PBEsol+D3(BJ) run on Fr2 H6 Pd1 in Fm-3m, #225, at 3 gigapascals finished: εs = 6
DFT (r2SCAN) run on Au2 Cs2 K1 P2 Rb1 in Pm, #6 (remark: doubtful) finished: εs = 14
DFT (PBEsol) run on Cd1 Mg4 S1 Se4 in Imm2, #44 finished: εs = 8
r2SCANh run on ordered ZnSe0.75S0.25 in P-43m, #215 finished: εs = 9
HSEsol run on trirutile CoTa2O6 finished: εs = 28; vs measured: static permittivity = 29 (microwave dielectric measurement)
DFT (r2SCAN) run on S6 Sb1 Sc1 Zn2 in R3, #146 (remark: doubtful) finished: εs = 30
r2SCAN and r2SCAN+rVV10 run on ordered Mg0.5Hg0.5Se in R3m, #160 finished: εs = 13